Calculated properties

BaCu<sub>3</sub>Si (P4/nmm, no. 129) by r²SCAN -> ρλ along the worst axis 23.9 ×10⁻¹⁶ Ω m²
film of bcc W(110) on BaO<sub>2</sub>(001) by r2SCAN+rVV10 -> shortest distance across the interface 2.00 Å, interfacial dipole 0.24 eV
BiInSe3 (Cmc21) by GW (G₀W₀@r2SCAN) -> calculated bandgap energy 1.6 eV; vs observed: BiInSe3 (alloy, R-3m): band gap 0.85 eV (film, optical)
Mg<sub>3</sub>TeO<sub>6</sub> (R3, no. 146) by r²SCAN -> one-dimensional r.m.s. amplitude of vibration of magnesium atoms at 0 K 0.049 Å, one-dimensional r.m.s. amplitude of vibration of tellurium atoms at 0 K 0.027 Å, one-dimensional r.m.s. amplitude of vibration of oxygen atoms at 0 K 0.052 Å
B<sub>6</sub>P (R-3m, no. 166), 600 K by r²SCAN -> ω at 50% κ<sub>ph</sub> accumulation 172 cm⁻¹, ω at 90% κ<sub>ph</sub> accumulation 389 cm⁻¹
PtTe<sub>5</sub> (P2/m, no. 10) by PBEsol with the coupling to phonons -> linear specific heat coefficient 6.56 mJ/(mol K²)
Bi3SbTe6 (C2/m) by HSE06+D3 -> magnetization M 0.0 Bohr magnetons per atom
CoPd2 (C2/m) by r²SCAN -> magnetisation μ<sub>0M</sub> 0.77 T, spin polarization P at the Fermi energy -66 %
Al<sub>2</sub>S<sub>2</sub>Te (I4<sub>1</sub>md, no. 109) by r²SCAN -> effective mass of electrons 0.52 mₑ
In<sub>7</sub>PAs<sub>6</sub> (R3m, no. 160), uniaxial [11-20] strain of +2%, laterally clamped by r²SCAN (remark: without LO-TO splitting) -> highest optical phonon frequency at Γ 310 cm⁻¹
Sr<sub>3</sub>Mg<sub>4</sub>ON<sub>4</sub> (P2/m, no. 10) by DD-r2SCANH with spin-orbit coupling -> calculated bandgap energy 3.5 eV
Y<sub>4</sub>PdPt<sub>5</sub> (C2/m, no. 12) by r²SCAN -> average QTAIM atomic volume of Y 14.6 Å³, average QTAIM atomic volume of Pd 19.2 Å³, average QTAIM atomic volume of Pt 25.3 Å³
Ca2BiAt (R-3m) by r2SCAN+rVV10 -> effective mass of electrons 0.20 mₑ
CuRhSnSe<sub>4</sub> (Imma, no. 74) by r²SCAN -> energy above the hull (EAH) 0.0 meV/atom, E<sub>coh</sub> 3.72 eV per atom, ρ<sub>calc</sub> 6.56 g cm⁻³, ΔH<sub>f</sub> (incl. SOC) -0.474 eV per atom
Au3Cu (Pm-3m), -1% biaxial strain in the (110) plane by r²SCAN -> lowest optical phonon frequency at Γ (imaginary shown as negative) 76.27 cm⁻¹
KS3 (P21/c) by r2SCAN+rVV10 -> K/μ 1.92, v<sub>l</sub> 3.40 km s⁻¹, transverse sound velocity 1.88 km s⁻¹, mean sound velocity v<sub>m</sub> 2.10 km s⁻¹, Debye characteristic temperature 209 K, lower limit of lattice thermal conductivity 0.45 W/mK
rutile (TiO<sub>2</sub>), aluminum-for-titanium substitution adjacent to a gallium-for-titanium substitution (Al<sub>Ti</sub>–Ga<sub>Ti</sub>) by HSE (remark: sensitive to the host's soft mode) -> metastable (0/−) acceptor level above the valence band 0.67 eV, metastable (0/−) acceptor level below the conduction band 2.71 eV, metastable (−/2−) double acceptor level above the valence band 0.31 eV, metastable (−/2−) double acceptor level below the conduction band 3.07 eV
K<sub>2</sub>Zn<sub>2</sub>Si<sub>8</sub>O<sub>19</sub> (C2, no. 5) by r²SCAN -> electron effective mass in a direction tilted 4 degrees from the perpendicular to the ab plane 0.61 mₑ, effective electron mass m*<sub>e</sub> (⊥ to that direction) 0.53 mₑ
CuMo<sub>2</sub>O<sub>7</sub> (P2/c, no. 13) by r²SCAN -> magnetization M 0.0 Bohr magnetons per atom
MgAu<sub>2</sub>In (Fm-3m, no. 225) by r²SCAN -> unscreened Drude plasma frequency ħω_p 8.36 eV, lowest plasmon energy ħω_pl 10.91 eV, LSPR quality factor −ε′/ε″ (λ = 633 nm) 1.5, solar absorptivity of the opaque material 18 %, visible light transmission (VLT) through a 10 nm film 19 %, absorptive part ε<sub>2</sub> of the interband dielectric function averaged from 800 to 2500 nm 37
K<sub>2</sub>ZnSn (Cmcm, no. 63) by r²SCAN -> 5p-projected electron count per Sn site in the occupied bands 4.0, barycentre of the filled part of the Sn 5p band referenced to the valence band edge E<sub>v</sub> -1.25 eV
Na<sub>3</sub>MnCr<sub>3</sub>O<sub>8</sub> (R-3m, no. 166) by r2SCAN+U -> E<sub>form</sub> -2.2 eV per atom
Li<sub>2</sub>LaAlO<sub>4</sub> (I-42m, no. 121) by r²SCAN -> ε(0) 14
ZnIn2Te2Se2 (C2) by r2SCAN+rVV10 -> average vibrational frequency of the zinc atoms 136 cm⁻¹, average vibrational frequency of the indium atoms 121 cm⁻¹, average vibrational frequency of the tellurium atoms 108 cm⁻¹, average vibrational frequency of the selenium atoms 140 cm⁻¹
SrAl2Sb2O7 (R32), N on O's site, site 18f at -0.0 0.61 0.07, in the growth that favours it most by r2SCAN with HSE06 band edges -> defect formation energy at mid-gap 3.36 eV
Mg<sub>5</sub>ZnO<sub>6</sub> (C2/m, no. 12), (111) surface plane, top layer Mg<sub>2</sub>O<sub>2</sub>, then MgZnO<sub>2</sub> by r²SCAN -> occupied surface-state level above the bulk VBM 0.13 eV, depth of empty surface states below the conduction band minimum 1.06 eV, average surface stress (f<sub>xx</sub> + f<sub>yy</sub>)/2 (positive in tension) 1.7 N/m
Zr<sub>4</sub>In<sub>2</sub>CN (P-3m1, no. 164) by r²SCAN -> volume per atom 18 Å³/atom
Ti<sub>4</sub>P<sub>3</sub> (I-43d, no. 220), (110) surface plane, top layer half a plane of Ti, then TiP by r²SCAN -> γ<sub>surf</sub> 1.9 J m-2
ZrAuSn (Pnma, no. 62) by PET-OMAD-S (machine-learned potential) -> volume per atom 20 Å³/atom
Re<sub>3</sub>Ge (R-3c, no. 167) by r²SCAN -> magnetization M 0.0 Bohr magnetons per atom
HfVSe<sub>3</sub>Te (Pm, no. 6), ↑↓↑↓ spin stacking of (001) planes by rev-vdW-DF2 -> volume per atom 24 Å³/atom
InCr<sub>5</sub>S<sub>8</sub> (C2/m, no. 12) by r²SCAN -> volume per atom 18 Å³/atom